Computed values

Compound  Space group  System  Functional  Remark  Result  experiment
SrZn₂WN₄  I-42m  -  r2SCAN  -  mean Bader basin volume (Sr) 16.2 Å³; mean Bader basin volume (Zn) 11.4 Å³; mean Bader basin volume (W) 11.6 Å³; mean Bader basin volume (N) 14.5 Å³  -
Cu₂Au₂Ag  C2/c  -0.75% (001) biaxial strain  r2SCAN  -  density of states within about 0.2 eV of the Fermi level 0.253 states/eV per atom; energy relative to the unstrained cell 1.004 meV/atom; mean in-plane stress, positive in tension -1.555 GPa  -
Y₁₀Si₃Se₇  C2/m  -  r2SCAN  -  elastic constant (C46) 21.8 GPa  -
Li₂TiIr₂ZnGa₂  P-4m2  -  r2SCAN  -  states at Fermi level with spin-orbit coupling 0.51 per eV per atom  -
ordered Rb₀.₅Li₀.₅CuBr₂  I222  -  MS-PBEl  -  mean electron effective mass 0.66 m_e  -
zinc-blende HgSe  F-43m  -  SCAN  -  isotropic shear modulus 14.1 GPa; isotropic Young's modulus 38.8 GPa; isotropic Poisson's ratio 0.375; elastic constant C11 62.0 GPa; elastic constant C12 46.8 GPa; elastic constant C13 46.8 GPa  shear modulus = 14.8 GPa (isotropic average of measured elastic constants), Poisson's ratio = 0.361 (isotropic average of measured elastic constants), C11 = 59.5 GPa (300 K, 10 MHz ultrasonic pulse-echo), C12 = 44 GPa (cubic)
ZrNb3Ir6  P21/m  -  r2SCAN  -  states at Fermi level with spin-orbit coupling 0.57 per eV per atom; cohesive energy with spin-orbit coupling 6.95 eV/atom  -
rhombohedral TiF₃  R-3c  -  r2SCAN  -  formation energy -3.63 eV/atom  formation enthalpy = -335.2 kcal/mol (298 K)
Zr₂Be₂Tl  Cmmm  -  r2SCAN  -  states at the Fermi level 0.47 per eV per atom  -
Li3Sc2NpS6  C2/m  -  r2SCAN  -  electron density of states mass 1.1 m_e; effective density of conduction states at 300 K 2.9e+19 per cm³; distance to the next conduction band of its spin 0.01 eV; hole mass 5.3 m_e; hole density of states mass 4.7 m_e; effective density of valence states at 300 K 2.6e+20 per cm³  -
Fm-3m Pd(111) on R-3c Ga2O3(0001)  -  -  r²SCAN+rVV10  this method failed a lab check: work of separation  work of separation 1.76 J/m²  -
SrAgZn  Imm2  -  r2SCAN  -  nearest neighbours (Ag–Zn) 2.71 Å; nearest neighbours (Sr–Zn) 3.24 Å; nearest neighbours (Sr–Ag) 3.27 Å  -